{"compound": "GaCr8Te16", "space_group": "P3m1", "method": "r²SCAN+rVV10", "remark": "the magnetic order is undecided", "highest magnetic moment on any atom [μ_B]": 3.25, "magnetization [T]": 0.00, "abs(P(E_F)) [%]": 0.00, "energetic preference for ferromagnetism over the lowest-lying alternative ordering [meV per magnetic atom]": -3}
{"compound": "NaLa2CoO6", "space_group": "P21/c, no. 14", "method": "r2SCAN", "remark": "the magnetic order is undecided", "highest magnetic moment on any atom [μ_B]": 1.42, "magnetization [T]": 0.00, "energetic preference for ferromagnetism over the lowest-lying alternative ordering [meV per magnetic atom]": 0.0}
{"compound": "PdCrNbO6", "space_group": "P-421m, no. 113", "method": "r2SCAN", "remark": "the magnetic order is undecided", "highest magnetic moment on any atom [μ_B]": 2.33, "magnetization [T]": 0.00, "energetic preference for ferromagnetism over the lowest-lying alternative ordering [meV per magnetic atom]": -1}
{"compound": "TiMo2In", "space_group": "Fm-3m, no. 225", "method": "r2SCAN", "highest magnetic moment on any atom [μ_B]": 0.77, "magnetization [T]": 0.39, "abs(P(E_F)) [%]": 29, "energetic preference for ferromagnetism over the lowest-lying alternative ordering [meV per magnetic atom]": 9}
{"compound": "ZnRh2O5", "space_group": "Cc, no. 9", "method": "r2SCAN", "remark": "the magnetic order is undecided", "highest magnetic moment on any atom [μ_B]": 0.40, "magnetization [T]": 0.25, "abs(P(E_F)) [%]": 16, "energetic preference for ferromagnetism over the lowest-lying alternative ordering [meV per magnetic atom]": 2}
{"compound": "Fe7Co8Sb", "space_group": "Pm-3m, no. 221", "method": "r2SCAN", "highest magnetic moment on any atom [μ_B]": 3.16, "magnetization [T]": 2.16, "abs(P(E_F)) [%]": 21, "energetic preference for ferromagnetism over the lowest-lying alternative ordering [meV per magnetic atom]": 142}
{"compound": "Mn2AlSi2", "space_group": "C2/m, no. 12", "method": "r2SCAN", "highest magnetic moment on any atom [μ_B]": 2.02, "magnetization [T]": 0.71, "abs(P(E_F)) [%]": 27}
{"compound": "V11S21", "space_group": "R-3", "method": "r2SCAN", "highest magnetic moment on any atom [μ_B]": 1.80, "magnetization [T]": 0.26, "energetic preference for ferromagnetism over the lowest-lying alternative ordering [meV per magnetic atom]": 8}
{"compound": "Cu9Si12CO32F6", "space_group": "P-1, no. 2", "method": "r²SCAN+U+rVV10", "remark": "the magnetic order is undecided", "highest magnetic moment on any atom [μ_B]": 0.76, "magnetization [T]": 0.15, "energetic preference for ferromagnetism over the lowest-lying alternative ordering [meV per magnetic atom]": 0.0}
{"compound": "Sr6Mn2Fe2O13", "space_group": "Cmmm", "method": "r²SCAN+U", "highest magnetic moment on any atom [μ_B]": 3.70, "magnetization [T]": 0.00, "energetic preference for ferromagnetism over the lowest-lying alternative ordering [meV per magnetic atom]": -8}
{"compound": "Hg11Cd12CrO24", "space_group": "Cm", "method": "r2SCAN", "remark": "the magnetic order is undecided", "highest magnetic moment on any atom [μ_B]": 2.45, "magnetization [T]": 0.06, "energetic preference for ferromagnetism over the lowest-lying alternative ordering [meV per magnetic atom]": -1}
{"compound": "Ba3FeTa2O9", "space_group": "P-3m1", "method": "r²SCAN+U", "highest magnetic moment on any atom [μ_B]": 3.51, "magnetization [T]": 0.00, "energetic preference for ferromagnetism over the lowest-lying alternative ordering [meV per magnetic atom]": -1}
{"compound": "BaNi2SiO6", "space_group": "P2/c, no. 13", "method": "r²SCAN+U", "remark": "the magnetic order is undecided", "highest magnetic moment on any atom [μ_B]": 1.68, "magnetization [T]": 0.05, "abs(P(E_F)) [%]": 37, "energetic preference for ferromagnetism over the lowest-lying alternative ordering [meV per magnetic atom]": -3}
{"compound": "NiSiO3", "space_group": "C2/c, no. 15", "method": "r²SCAN+U", "highest magnetic moment on any atom [μ_B]": 1.73, "magnetization [T]": 0.00, "energetic preference for ferromagnetism over the lowest-lying alternative ordering [meV per magnetic atom]": -1}
{"compound": "Ti3Mn4Ru2Ge3", "space_group": "I4/mmm, no. 139", "method": "r2SCAN", "highest magnetic moment on any atom [μ_B]": 3.08, "magnetization [T]": 0.00, "abs(P(E_F)) [%]": 0.00}
{"compound": "CuNiO2", "space_group": "C2/m", "method": "r²SCAN+U", "remark": "the magnetic order is undecided", "highest magnetic moment on any atom [μ_B]": 1.63, "magnetization [T]": 0.00, "abs(P(E_F)) [%]": 0.00, "energetic preference for ferromagnetism over the lowest-lying alternative ordering [meV per magnetic atom]": -115}
{"compound": "ordered FeGa0.25Al0.75", "space_group": "Pmmm, no. 47", "method": "r2SCAN", "highest magnetic moment on any atom [μ_B]": 2.51, "magnetization [T]": 0.00, "abs(P(E_F)) [%]": 0.00}
{"compound": "Mo2O5", "space_group": "C2/c, no. 15", "method": "PBE0", "highest magnetic moment on any atom [μ_B]": 1.43, "magnetization [T]": 0.00, "energetic preference for ferromagnetism over the lowest-lying alternative ordering [meV per magnetic atom]": -22}
{"compound": "ordered Cr2In0.5Ga0.5C", "space_group": "P-6m2, no. 187", "method": "r2SCAN", "highest magnetic moment on any atom [μ_B]": 2.03, "magnetization [T]": 0.05, "abs(P(E_F)) [%]": 33, "energetic preference for ferromagnetism over the lowest-lying alternative ordering [meV per magnetic atom]": -116}
{"compound": "Mn4VN5", "space_group": "I-4, no. 82", "method": "r2SCAN", "highest magnetic moment on any atom [μ_B]": 3.33, "magnetization [T]": 0.00, "energetic preference for ferromagnetism over the lowest-lying alternative ordering [meV per magnetic atom]": -226}
{"compound": "FeScO3", "space_group": "P63cm", "method": "r²SCAN+U", "highest magnetic moment on any atom [μ_B]": 3.85, "magnetization [T]": 0.00, "energetic preference for ferromagnetism over the lowest-lying alternative ordering [meV per magnetic atom]": -179, "measured": "FeScO3 (R3c): ordered moment 3.71 μB (for Fe, 5 K, neutron powder diffraction)"}
{"compound": "Co4InGe3", "space_group": "R3, no. 146", "method": "r2SCAN", "highest magnetic moment on any atom [μ_B]": 0.90, "magnetization [T]": 0.33, "abs(P(E_F)) [%]": 100, "energetic preference for ferromagnetism over the lowest-lying alternative ordering [meV per magnetic atom]": 17}
{"compound": "Ba2LaCu2NbO8", "space_group": "Ima2, no. 46", "method": "r²SCAN+U", "highest magnetic moment on any atom [μ_B]": 0.59, "magnetization [T]": 0.00, "energetic preference for ferromagnetism over the lowest-lying alternative ordering [meV per magnetic atom]": -162}
{"compound": "Sc3AlCrN5", "space_group": "Cm", "method": "r2SCAN", "highest magnetic moment on any atom [μ_B]": 2.38, "magnetization [T]": 0.00, "abs(P(E_F)) [%]": 0.00, "energetic preference for ferromagnetism over the lowest-lying alternative ordering [meV per magnetic atom]": -71}
{"compound": "Co3Ni", "space_group": "P63/mmc, no. 194", "method": "r2SCAN", "highest magnetic moment on any atom [μ_B]": 1.94, "magnetization [T]": 1.67, "abs(P(E_F)) [%]": 48, "energetic preference for ferromagnetism over the lowest-lying alternative ordering [meV per magnetic atom]": 122}
{"compound": "Zr2Ag3", "space_group": "P4/nmm, no. 129", "method": "r2SCAN", "highest magnetic moment on any atom [μ_B]": 0.32, "magnetization [T]": 0.00, "abs(P(E_F)) [%]": 0.00, "energetic preference for ferromagnetism over the lowest-lying alternative ordering [meV per magnetic atom]": -4}
{"compound": "TbFe2Ge2", "space_group": "I4/mmm, no. 139", "method": "r2SCAN", "remark": "4f moments left out", "highest magnetic moment on any atom [μ_B]": 2.77, "magnetization [T]": 0.74, "abs(P(E_F)) [%]": 5, "energetic preference for ferromagnetism over the lowest-lying alternative ordering [meV per magnetic atom]": 32, "measured": "saturation moment per atom 1.7 μB (in a saturating field, along c, 2 K, SQUID magnetisation at 70 kOe)"}
{"compound": "Ca2CuCoN2", "space_group": "Pmmm, no. 47", "method": "r2SCAN", "highest magnetic moment on any atom [μ_B]": 1.38, "magnetization [T]": 0.00, "energetic preference for ferromagnetism over the lowest-lying alternative ordering [meV per magnetic atom]": -380}
{"compound": "FeGa4Al", "space_group": "I4/mcm, no. 140", "method": "r2SCAN", "highest magnetic moment on any atom [μ_B]": 1.74, "magnetization [T]": 0.21, "abs(P(E_F)) [%]": 34, "energetic preference for ferromagnetism over the lowest-lying alternative ordering [meV per magnetic atom]": 48}
{"compound": "MgMn2Pd3", "space_group": "P2/m", "method": "r2SCAN", "highest magnetic moment on any atom [μ_B]": 4.15, "magnetization [T]": 0.00, "abs(P(E_F)) [%]": 0.00, "energetic preference for ferromagnetism over the lowest-lying alternative ordering [meV per magnetic atom]": -104}
{"compound": "Mn2InCr3Se8", "space_group": "R-3m", "method": "PBEsol", "highest magnetic moment on any atom [μ_B]": 3.90, "magnetization [T]": 0.00, "energetic preference for ferromagnetism over the lowest-lying alternative ordering [meV per magnetic atom]": -26}
{"compound": "Gd4IrTe3", "space_group": "I-43m", "method": "r²SCAN+rVV10", "highest magnetic moment on any atom [μ_B]": 7.08, "magnetization [T]": 0.00, "abs(P(E_F)) [%]": 0.00, "energetic preference for ferromagnetism over the lowest-lying alternative ordering [meV per magnetic atom]": -21}